formula  symmetry  functional  result  measured
C10H12CuN2O8S2  P21/c  DFT-HSE06  theoretical smallest valence-to-conduction band separation at the same k-point 4.56 eV  -
AuSe (gold monoselenide)  No. 12  rVV10  average volume per atom 24.3 Å^3/atom  volume = 23.02 Å³/atom (diffraction)